Computed values

hexagonal O10P4 by r2SCAN+rVV10 → magnetic moment per atom 0.00 μ_B/atom
C14H16N2 in P21/c by HSE06 → calculated bandgap 4.02 eV
Bi4C8CsNaSe2 in C2/m by r2SCAN+rVV10 → calculated bandgap 0.00 eV
Rb3Ho2YSe6 in C2/m by r2SCAN+rVV10 → effective hole mass parallel to a 0.52 m_e, m*h,b 0.52 m_e, out-of-plane hole effective mass (⊥ ab) 3.5 m_e
lithium protactinium sulfide Li2PaS3 in C2/m by HSE06 → calculated smallest valence-to-conduction band separation at the same k-point 1.93 eV
La2NiO5 in Cm by r2SCAN+U (remark: the magnetic order is undecided) → maximum magnetic moment on an individual atom 1.42 Bohr magnetons, net magnetization 0.12 T, magnitude of the spin polarisation of the Fermi-level density of states 49 %, energy advantage of parallel spin alignment over the best alternative arrangement 2 meV per magnetic atom
NbRuPdPt in Pmmm by r²SCAN → Pt 5d orbital occupancy per atom 8.8, band center ε_5d − EF of occupied Pt states -4.06 eV
sodium barium uranium nitride NaBaUN3 in C2/c by r²SCAN → electron DOS mass mde 5.3 m_e, Nc at 300 K 3.1e+20 cm⁻³, energy difference between the first and second conduction bands 0.22 eV, valence-band hole effective mass 2.3 m_e, hole DOS effective mass 2.4 m_e, VB effective density of states at 300 K 9.4e+19 cm⁻³
Ag with Cl in solid solution (500 K) by r²SCAN → free energy of solute segregation to grain boundaries -0.496 eV, E_seg,min -0.677 eV, ΔV per solute atom 6.50 Å^3
La-Ag-Al compound La2AgAl in P4/mmm by r²SCAN → CIE 1976 lightness 83, CIE a* 0.00, b* (CIELAB color) 8, C*ab 8
GeBi2Te4 in R-3m, -2.4% uniaxial strain along [11-20] by GFN1-xTB (tight binding) → mean atomic volume 28.2 A^3/atom; vs experiment: unstrained GeBi2Te4 (R-3m): volume 29.61 Å³/atom (diffraction)
Hf-Zr-Rh compound Hf2ZrRh in P4/mmm by HSE06 → mean atomic volume 19.9 A^3/atom
zinc blende BP, P vacancy, growth conditions most conducive to defect formation by r2SCAN with HSE06 band edges (remark: further charges may be stable) → formation energy (charge +1, Fermi level at VBM) 4.03 eV, formation energy (charge 0, Fermi level at VBM) 5.00 eV, formation energy (charge -1, Fermi level at VBM) 5.79 eV, formation energy (charge -2, Fermi level at VBM) 7.29 eV, formation energy (charge -3, Fermi level at VBM) 9.67 eV
C26H16N8O4 in P-1 by r2SCAN+rVV10 → electron effective mass at 3° from [110] 2.2 m_e, electron effective mass along a direction 24° from [100] 5.4 m_e
Mn-Au-Zn compound MnAu4Zn in C2/m by r²SCAN → density 15.2 g cm⁻³
CoSeS in P213, (210) surface by r²SCAN → surface energy 0.74 J/m²
Ca2Rh2In3 in C2/m by r²SCAN → reflectivity for light of wavelength 450 nm 48 %, reflectivity for light of wavelength 550 nm 50 %, reflectivity for light of wavelength 633 nm 53 %, reflectivity for light of wavelength 650 nm 54 %
gallium vanadium oxide GaVO4 in Cmcm, calculated at 300 K by r²SCAN → cubic anharmonic force as a percentage of the harmonic force at classical thermal displacements 13, four-phonon share of heat-carrying phonon scattering in per cent 4, percentage of lattice thermal conductivity from wave-like tunnelling 3
Sr-Pt-Ga compound SrPtGa in P63/mmc by MS2 → D(E) averaged from about 0.2 eV below to about 0.2 eV above EF 0.576 states/eV per atom
FLi2N2Ta in Pmmn by r²SCAN → calculated smallest valence-to-conduction band separation at the same k-point 2.12 eV, calculated band gap with SOC 2.09 eV
Sr5As4 in Cmce, electrons by HSE06 with spin–orbit coupling → Seebeck coefficient at 300 K and a carrier concentration of 1e+18 cm⁻³ -649 μV K⁻¹, Seebeck coefficient at 300 K and a carrier concentration of 1e+19 cm⁻³ -452 μV K⁻¹, Seebeck coefficient at 300 K and a carrier concentration of 1e+20 cm⁻³ -261 μV K⁻¹, Seebeck coefficient at 300 K and a carrier concentration of 1e+21 cm⁻³ -100 μV K⁻¹
cesium thulium molybdenum oxide CsTmMo2O8 in P-3m1 by r²SCAN → electron DOS mass mde 2.6 m_e, Nc at 300 K 1e+20 cm⁻³, energy difference between the first and second conduction bands 0.00 eV, valence-band hole effective mass 4.3 m_e, hole DOS effective mass 12 m_e, VB effective density of states at 300 K 1.1e+21 cm⁻³
scandium selenide Sc2Se3 in P-31c by r²SCAN → elastic modulus c11 103 GPa, elastic modulus c12 30.5 GPa, elastic modulus c13 31.7 GPa, elastic modulus c33 94.7 GPa, elastic modulus c44 32.5 GPa, elastic modulus c15 0.0 GPa
chromium iron boride Cr2FeB2 in P4/mbm by r²SCAN → mean atomic volume 8.8 A^3/atom
Y2Cr4Ga3N3 in C2/c by r²SCAN → closest Cr–N contact distance 2.05 Å, closest Y–N contact distance 2.32 Å, NN Ga–Ga separation 2.66 Å
CSi2Ti2Y2 in I4/mmm by r²SCAN → mean ε2 over 800–2500 nm (interband only, no Drude term) 21
Na3Pu2F8 in Cmmm by r2SCAN+U → free-carrier plasma frequency 0.71 eV, Fermi velocity vF (rms) 0.78 ×10⁵ m/s, product of resistivity and mean free path 80.2 ×10⁻¹⁶ Ω m², minimum plasma frequency 0.06 eV, ωp,max 1.05 eV, ρλ product along the best axis 38.2 ×10⁻¹⁶ Ω m²
Pt-In compound Pt7In in Fm-3m by LDA → mean atomic volume 15.2 A^3/atom
MoSi2-type HfPd2 by HSE06 → mean atomic volume 16.9 A^3/atom
Sc2GeAs in R-3m by r²SCAN → average Bader charge of Sc 1.60 e, average Bader charge of Ge -1.53 e, average Bader charge of As -1.68 e
tin lead sulfide SnPbS2 in R-3m by r²SCAN → lowest zone-center optical phonon frequency (negative if imaginary) -54.91 cm^-1
CdCu2GeS2Te2 in P1 by r²SCAN → ΔHf -0.31 eV/atom